Compound & Symmetry & System & Theory & Remark & Result & experiment \\
\hline
cubic VH$_{2}$ (111) deposited on hexagonal AlN (10$\bar{1}$0) & - & - & r2SCAN+rVV10 & this method failed a lab check: work of separation & work of separation 2.25 J/m² & - \\
CsK$_{2}$ScP$_{2}$O$_{8}$ & P$\bar{3}$m1 & -2.4% strain applied along the [11$\bar{2}$0] axis & r²SCAN & - & mean atomic volume 14.7 Å³/atom & unstrained CsK2ScP2O8 (P-3m1): volume 14.72 Å³/atom (293 K, diffraction) \\
SrFeTeO$_{6}$ & C2 & - & r2SCAN+U & - & mean combined spin moment of each Fe atom and the polarization it induces 4 μ_B & - \\
MgCdSe2 & P-4m2 & holes & r2SCAN with spin–orbit coupling & - & Seebeck coefficient at 600 K and a carrier concentration of 1e+18 cm⁻³ 661 μV K⁻¹; Seebeck coefficient at 600 K and a carrier concentration of 1e+19 cm⁻³ 464 μV K⁻¹; Seebeck coefficient at 600 K and a carrier concentration of 1e+20 cm⁻³ 274 μV K⁻¹; Seebeck coefficient at 600 K and a carrier concentration of 1e+21 cm⁻³ 121 μV K⁻¹ & - \\